Calculated properties

Q: What does DFT (PBEsol) give for rock-salt tantalum carbide in No. 225 (+1.6% isotropic strain within the (001) plane)?
A: The lowest optical phonon at the zone centre (negative if imaginary) is 507.5 cm⁻¹, the resistivity from phonons at 300 K (in the basal plane) is 20.06 μΩ cm, the resistivity from phonons at 300 K (along c) is 15.00 μΩ cm, the electron-phonon coupling constant λ is 0.872 and the electrons' mean free path at 300 K is 4.030 nm.
As measured, unstrained TaC (Fm-3m) has a resistivity of 25 μΩ cm (295 K, handbook value) and an electron–phonon coupling constant of 0.62. As measured, unstrained TaC (NaCl type, Fm-3m) has a resistivity of 30 μΩ cm.